Calculated properties

[HSE] ZnIn3SbTe4 [No. 1]: mean atomic volume = 34.9 Å^3/atom
[BEEF-vdW] Ba2CoZnO2S2 [No. 156]: mean atomic volume = 21.9 Å^3/atom
[r²SCAN] Ag9Au2Sb [No. 12]: mean atomic volume = 18.1 Å^3/atom
[r²SCAN] Ta5Ni13Pd2 [No. 59]: mean atomic volume = 12.5 Å^3/atom
[MS-PBEl] PbSi7 [No. 146]: mean atomic volume = 20.0 Å^3/atom
[r²SCAN] Zr3Ni4Ge2 [No. 189]: mean atomic volume = 15.2 Å^3/atom
[GGA-PBEsol] Cd3As2O8 [P-1]: mean atomic volume = 14.3 Å^3/atom; vs experiment: Cd3As2O8 (P21/c): volume = 13.91 Å³/atom (diffraction)
[r²SCAN+D3(BJ)] Ti2I5Br [Amm2]: mean atomic volume = 34.7 Å^3/atom
[r²SCAN+rVV10] Cs2Sc2PaSe6 [No. 12]: mean atomic volume = 32.3 Å^3/atom
[r²SCAN] LaSnO [P4/nmm]: mean atomic volume = 23.4 Å^3/atom
[r²SCAN] Li2CaPbF8 [No. 82]: mean atomic volume = 11.7 Å^3/atom
[r²SCAN+rVV10] FrK2Ag3Bi2 [No. 166]: mean atomic volume = 33.3 Å^3/atom
[GGA-PBEsol] MgZn5 [No. 189]: mean atomic volume = 15.4 Å^3/atom
[HSE] Ag4TiTe4 [I-42m], -1.5% biaxial strain in the (110) plane: mean atomic volume = 29.4 Å^3/atom
[MS-PBEl] La2BiO2 [I4/mmm]: mean atomic volume = 23.7 Å^3/atom
[vdW-DF2] CdHg3Te4 [R3m]: mean atomic volume = 40.7 Å^3/atom